DFT results

We ran HSE06 on SrAmVO4 in I4mm and found that its computed smallest valence-to-conduction band separation at the same k-point is 0.77 eV.
We ran r2SCAN on LaSbO in I4/mmm and found that its interband ε$_2$ at 3 eV is 4.1 and its interband ε$_2$ at 5 eV is 4.7.
We ran r2SCAN on orthorhombic potassium plumbate in Cmc2$_1$, #36 and found that its average volume per atom is 19 Å³ per atom. As measured, K2PbO3 (P63/mcm) has a volume of 15.87 Å³/atom (diffraction).
We ran optB88-vdW on B1 ytterbium arsenide and found that its bulk modulus is 62 GPa. As measured, it has a bulk modulus of 85 GPa (295 K, synchrotron powder X-ray diffraction under pressure).
When orthorhombic magnesium molybdate in Cmcm, #63 is calculated with r2SCAN with spin–orbit coupling, the spin splitting of the valence band is 0.00 meV, the spin-splitting coefficient α$_{VB}$ is 0.00 eV Å, the spin-splitting energy ΔE (CB) is 0.00 meV and the CB spin-splitting coefficient α is 0.00 eV Å.
We ran r2SCAN on orthorhombic Ba$_2$MgAl in Cmcm, #63 and found that its d ln M/d ln V is 1.73 and its bulk modulus is 22.2 GPa.
We ran r2SCAN on cubic LaZrAl$_4$ in F$\bar{4}$3m, #216 and found that its bulk modulus is 90 GPa.
When (H3O)LiSO4 in Pna21 is calculated with r2SCAN (remark: signs depend on the cell's orientation), the piezoelectric charge coefficient d15 is 7.5 pC/N, the piezoelectric charge coefficient d24 is -0.9 pC/N, the piezoelectric charge coefficient d31 is -0.8 pC/N, the piezoelectric charge coefficient d32 is -1.5 pC/N and the piezoelectric charge coefficient d33 is -1.7 pC/N.
When trigonal Ba$_2$Pd$_4$GaSn in P$\bar{3}$m1, #164 is calculated with r2SCAN, the real dielectric function ε$_1$(633 nm) is -1.7 and the imaginary part of the dielectric constant at a wavelength of 633 nm is 7.4.
When monoclinic K$_2$Dy$_2$PaS$_6$ in C2/m, #12 is calculated with r2SCAN+rVV10, the local magnetic moment on Pa excluding 4f moments is 0.90 Bohr magnetons.
We ran HSE06 with spin–orbit coupling on AlGaAs (Al fraction 0.75)/GaPSb (Sb fraction 0.3125) on a (001) GaAs substrate and found that its ΔE$_v$ (Al$_{0.75}$Ga$_{0.25}$As relative to GaP$_{0.6875}$Sb$_{0.3125}$) is -0.594 eV, its computed bandgap of Al$_{0.75}$Ga$_{0.25}$As is 1.961 eV and its computed bandgap of GaP$_{0.6875}$Sb$_{0.3125}$ is 1.456 eV.
When trigonal sulfur in P3$_2$21, #154 is calculated with r2SCAN+D3(BJ), the computed minimum direct energy gap is 2.405 eV.
When BiAlO$_3$/La$_{0.5}$Bi$_{0.5}$AlO$_3$ on a (001) BiAlO$_3$ substrate is calculated with a dielectric-dependent hybrid with spin–orbit coupling, the ΔE$_v$ (BiAlO$_3$ relative to La$_{0.5}$Bi$_{0.5}$AlO$_3$) is 0.550 eV, the computed bandgap of BiAlO$_3$ is 2.973 eV and the computed bandgap of La$_{0.5}$Bi$_{0.5}$AlO$_3$ is 4.160 eV.
We ran r2SCAN+DMFT at 600 K with no U on the anions on perovskite SmVO$_3$ (double counting: following, kelvin: 600) (remark: 4f levels left out) and found that its smaller of the magnetic-ion shares of the valence and conduction band edge states in DMFT, taken as 0 when no gap exists or a wide band sets it is 0.00 %.
We ran r2SCAN on Pt9Al2Ga in P-3m1 and found that its frequency of the lowest Γ-point optical mode (negative values denote imaginary frequencies) is 36.61 cm^-1.
We ran r2SCAN on WO3 in P21/c and found that its high-frequency dielectric constant ε$_∞$ (r2SCAN) is 5.35. In experiments on WO3 (phase not stated), the electronic permittivity is 5 (298 K, evaporated film).
We ran r2SCAN on tetragonal Ni$_4$IrPt$_5$ in P4/mmm, #123 and found that its real dielectric function ε$_1$(633 nm) is -19 and its imaginary part of the dielectric constant at a wavelength of 633 nm is 24.
We ran r2SCAN+rVV10 on TiN(001) deposited on aluminium diboride-type YB$_2$(10$\bar{1}$1) (remark: this method failed its lab check) and found that its separation work is 2.04 J/m², its interfacial work of adhesion (bounded above by 2γ of the metal) is 2.04 J/m² and its equilibrium wetting angle θ$_{eq}$ is 82 degrees.
We ran r2SCAN with HSE06 band edges on substitutional Ti on the Nb site in cubic ordered Cu$_3$Ta$_{0.5}$Nb$_{0.5}$Se$_4$ in F$\bar{4}$3m, #216 (growth conditions giving the lowest defect formation energy) (remark: further charges may be stable) and found that its formation energy with the Fermi level at midgap is -0.39 eV.
When monoclinic IrAuSb$_4$ in P2$_1$/c, #14 is calculated with r2SCAN, the absorption cross section per particle volume (C$_{abs}$/V) for a small sphere immersed in water, 400 to 700 nm is 10 μm²/μm³ and the absorption cross section per particle volume (C$_{abs}$/V) for a small sphere immersed in water, 700 to 1350 nm is 2.5 μm²/μm³.
We ran r2SCAN+rVV10 on tetragonal Y$_5$Sb$_4$Te in I4/m, #87 and found that its spectral reflectance R(λ) at 450 nm is 37 %, its spectral reflectance R(λ) at 550 nm is 38 %, its spectral reflectance R(λ) at 633 nm is 37 % and its spectral reflectance R(λ) at 650 nm is 37 %.
We ran r2SCAN+rVV10 on Im-3m Ta(110) on Pnma BaSi2O5(100), fit 2 (remark: this method failed a lab check: work of separation) and found that its ideal work of separation (W$_{sep}$) is 0.459 J/m².
We ran r2SCAN on monoclinic Li$_2$MgSnSe$_2$Te$_2$ in C2, #5 and found that its frequency of the lowest Γ-point optical mode (negative values denote imaginary frequencies) is 56.06 cm^-1, its one-third of the trace of the high-frequency dielectric tensor is 5.617 and its long-wavelength index of refraction (isotropic average) is 2.370.
When triclinic C$_{16}$H$_{15}$N$_3$O in P$\bar{1}$, #2 is calculated with r2SCAN+rVV10, the EFG V$_{zz}$ (O) is -13.8 ×10²¹ V/m², the electric field gradient asymmetry η at the oxygen nucleus is 0.52, the absolute value of the nuclear quadrupole coupling constant of oxygen is 8.56 MHz and the highest zero-field quadrupole resonance frequency of the O nuclei is 2.45 MHz.